Calculated properties

CuAu-ordered GaAs₀.₅P₀.₅ by DFT-PBEsol → lowest zone-centre optic mode frequency (negative when imaginary) 83.98 cm⁻¹, αV/3 (300 K) 5.519 ppm/K, α⊥c(300 K) 5.400 ppm/K, αc at room temperature 5.758 ppm/K, thermodynamic Grüneisen parameter γth at room temperature 0.722, heat capacity at constant pressure (300 K) 45.32 J/(mol K) [experiment: GaAs0.5P0.5 (alloy, F-43m): linear thermal expansion coefficient 5.91 10⁻⁶/K (lattice constant measurements)]
marcasite FeS2 (Pnnm) by DFT-PBEsol → lowest zone-centre optic mode frequency (negative when imaginary) 210.6 cm⁻¹, αV/3 (300 K) 7.068 ppm/K, thermodynamic Grüneisen parameter γth at room temperature 1.432, heat capacity at constant pressure (300 K) 60.84 J/(mol K), standard entropy at 298.15 K 50.46 J/(mol K) [experiment: heat capacity 62 J/(mol K) (marcasite), standard entropy 53.9 J/(mol K) (marcasite, 298.15 K); FeS2 (Pa-3): linear thermal expansion coefficient 9.25 10⁻⁶/K (283 to 338 K, precision X-ray powder diffraction), Grüneisen parameter 1.47 (298 K, from measured expansion, compressibility, heat capacity)]
cubic RuTe₂ by PET-OMAD-S (machine-learned potential) → lowest zone-centre optic mode frequency (negative when imaginary) 90.94 cm⁻¹, αV/3 (300 K) 7.421 ppm/K, thermodynamic Grüneisen parameter γth at room temperature 1.393, heat capacity at constant pressure (300 K) 71.55 J/(mol K), standard entropy at 298.15 K 99.66 J/(mol K) [experiment: heat capacity 72.42 J/(mol K) (powder, 298.15 K, adiabatic calorimetry), standard entropy 94.95 J/(mol K) (powder, 298.15 K, adiabatic calorimetry)]
ordered Cd₀.₅Zn₀.₅S₀.₅Se₀.₅ (P3m1) by DFT-PBEsol → lowest zone-centre optic mode frequency (negative when imaginary) 44.49 cm⁻¹, αV/3 (300 K) 5.227 ppm/K, α⊥c(300 K) 7.018 ppm/K, αc at room temperature 1.644 ppm/K, thermodynamic Grüneisen parameter γth at room temperature 0.562, heat capacity at constant pressure (300 K) 47.08 J/(mol K)